Simulation summary

r2SCAN run on PtCu3Al8 (Pm-3m) finished: E_f = -0.40 eV/atom
PBEsol run on ZrIr2Zn (Fm-3m) finished: E_f = -0.64 eV/atom
r2SCAN run on SnP3 (R-3m) finished: E_f = -0.03 eV/atom
HSEsol run on GaAuRb₂Cl₆ (Fm3̄m) finished: E_f = -1.34 eV/atom
r2SCAN+rVV10 run on CdNa₂Se₂ (I4̄2d) finished: E_f = -1.04 eV/atom
r2SCAN+rVV10 run on K5BP2Cl2 (Cmmm) finished: E_f = -1.19 eV/atom
PBE run on Al₃Zr₄ (P6/mmm) finished: E_f = -0.46 eV/atom
r2SCAN+rVV10 run on CuZn(OH)2F2 (Fdd2) finished: E_f = -1.58 eV/atom
PBEsol run on CaRh2Si2 (I4/mmm) finished: E_f = -1.02 eV/atom
r2SCAN run on SnPtTm (P6̄2m) finished: E_f = -1.19 eV/atom
r2SCAN+rVV10 run on Zn₂NH₂F₃ (P2₁/m) finished: E_f = -1.62 eV/atom
r2SCAN run on InTiNbO6 (P42nm) finished: E_f = -2.73 eV/atom
LDA run on CuCaSi (P6₃/mmc) finished: E_f = -0.43 eV/atom
r2SCAN+rVV10 run on CrNa₂N₂ (I2₁2₁2₁) finished: E_f = -0.39 eV/atom
PBE run on NdThAs2S2 (P4mm) finished: E_f = -1.60 eV/atom
r2SCAN+U run on Fe3V3O10 (P-1) finished: E_f = -2.10 eV/atom
r2SCAN run on AlCsCl₄ (I4̄) finished: E_f = -2.08 eV/atom
r2SCAN+rVV10 run on SnGaAgSe₄ (I4̄) finished: E_f = -0.47 eV/atom
PET-OMAD-S (machine-learned potential) run on InAl2P2As (I-4m2) finished: E_f = -0.39 eV/atom
PBEsol run on AlMo₂B (P6₃/mmc) finished: E_f = -0.28 eV/atom
MACE-MPA-0 (machine-learned potential) run on TiAlO3 (R3c) finished: E_f = -2.98 eV/atom
r2SCAN run on NpK₂RbO₄ (Pmna) finished: E_f = -2.37 eV/atom
PBE run on LuCuSn (P63mc) finished: E_f = -0.54 eV/atom
PBEsol run on Ru2BH (P63/mmc) finished: E_f = -0.13 eV/atom
r2SCAN run on PtSbAs (P2₁3) finished: E_f = -0.54 eV/atom
r2SCAN+U run on 6H-BaFeO3 (P63/mmc) finished: E_f = -2.19 eV/atom
r2SCAN run on AlTi₃ (P6₃/mmc) finished: E_f = -0.31 eV/atom; vs experiment: formation enthalpy -96 kJ/mol
r2SCAN+D4 run on GaTeI (P2₁/c) finished: E_f = -0.50 eV/atom
r2SCAN run on TiScGe (P4/nmm) finished: E_f = -0.80 eV/atom
r2SCAN+rVV10 run on Cd₂LaTlSe₄ (R3̄m) finished: E_f = -1.14 eV/atom
r2SCAN run on Sr2PbO3 (Immm) finished: E_f = -2.19 eV/atom
r2SCAN run on CaIrSi3 (I4mm) finished: E_f = -0.67 eV/atom